Computed values

Within DFT (r2SCAN), B2 Co5 Nb3 (P4/mbm) is found to have a total magnetic moment per atom of 0.60 μ_B/atom.
Within DFT (r2SCAN), Cs2 S2 Te1 Ti1 (C2/m) is found to have a total magnetic moment per atom of 0.00 μ_B/atom.
Within r2SCAN+rVV10, Ag2 Cl3 Cs1 (Immm) is found to have a total magnetic moment per atom of 0.00 μ_B/atom.
Ce3 Li1 Rb4 Se8 (R-3m) was studied in r2SCAN+rVV10, where its total magnetic moment per atom equals 0.06 μ_B/atom.
Ag3 As6 La3 Li1 Mg2 (R3) was studied in DFT (r2SCAN), where its total magnetic moment per atom equals 0.00 μ_B/atom.
Pt3Sc4GeO14 (R-3m) was studied in DFT (r2SCAN), where its total magnetic moment per atom equals 0.00 μ_B/atom.
Al1 Ge1 Mg1 O6 Y1 (C2/c) was studied in DFT (r2SCAN), where its total magnetic moment per atom equals 0.00 μ_B/atom.
When Co1 Fe2 Ge1 (F-43m) is measured, the saturation moment per atom is 1.25 μB (polycrystal, 5 K, SQUID magnetometry at 5 T). Within r2SCAN+SOC, Co1 Fe2 Ge1 (P4/mmm) is found to have a total magnetic moment per atom of 1.61 μ_B/atom.